First-principles data

tetragonal CrZrVO6 (space group P4_2nm) / r²SCAN+U / energy above hull 104 meV/atom / density 4.97 g/cm³
triclinic C13H13N5S (space group P-1) / r²SCAN+rVV10 / electron mass (at 13° from [1−10]) 12 m_e / electron mass (at 19° from [111]) 38 m_e
orthorhombic MgTa2O6 (magnesium ditantalate) (space group Pbcn), nitrogen on the oxygen site, Wyckoff 8d, x = 0.24, y = 0.37, z = 0.42 / r²SCAN with HSE06 band edges / transition level above valence band (+3/+2) 1.01 eV / transition level below conduction band (+3/+2) 4.75 eV / transition level above valence band (0/-1) 2.28 eV / transition level below conduction band (0/-1) 3.48 eV
monoclinic Cu2Ag3Zn4 (space group C2/m) / r²SCAN / states at the Fermi level per eV per atom of its element (Cu 3d) 0.063 / states at the Fermi level per eV per atom of its element (Ag 4d) 0.035 / states at the Fermi level per eV per atom of its element (Zn 3d) 0.005
rhombohedral YAg2IO6 (space group R-3) / r²SCAN / electrons per atom (filled shells, Ag 4d) 9.9 / band centre from the valence band top (filled shells, Ag 4d) -1.32 eV / electrons per atom (filled shells, Y 4d) 1.2 / band centre from the valence band top (filled shells, Y 4d) -3.93 eV / electrons per atom (filled shells, I 5p) 1.4 / band centre from the valence band top (filled shells, I 5p) -6.92 eV
PbHfO3 (space group P63/mmc) / DD-PBE0 / calculated smallest direct gap 4.237 eV; vs measured: PbHfO3 (perovskite, Pbam): band gap = 3.4 eV (optical measurement)
tetragonal Al5P4Sb (space group I-4m2) / PET-OMat-S (machine-learned potential) / bulk modulus 73 GPa
monoclinic YAlTe2 (space group Pm), T = 600 K / r²SCAN+rVV10 / lattice thermal conductivity (a) 2.1 W/(m K) / lattice thermal conductivity (b) 2.2 W/(m K) / lattice thermal conductivity (c) 1.5 W/(m K)
tetragonal AgBiSe2 (silver bismuth diselenide) (space group I4_1/amd) / HSE06 / calculated band gap 0.39 eV; vs measured: AgBiSe2 (P-3m1): band gap = 0.6 eV (at an unstated temperature)
tetragonal YBi2O4Cl (space group P4/mmm) / r²SCAN shifted to the HSE06 gap / refractive index at long wavelengths 2.21 / electronic permittivity 4.90 / refractive index at 589 nm 2.30 / birefringence at long wavelengths 0.086 / birefringence at 589 nm 0.080 / onset of direct absorption at 1 per μm 2.94 eV
orthorhombic Hg3Zn2S5 (space group Imm2) / PBEsol / shear modulus (Hill average) 21.73 GPa / Young's modulus (Hill average) 58.82 GPa / Poisson's ratio (Hill average) 0.353 / longitudinal speed of sound in a polycrystal 3.827 km/s / transverse speed of sound in a polycrystal 1.822 km/s
Sc2MgIn5 (space group Amm2) / r²SCAN / wavelength (dip in reflectance) 440 nm / reflectance (dip in reflectance) 55 %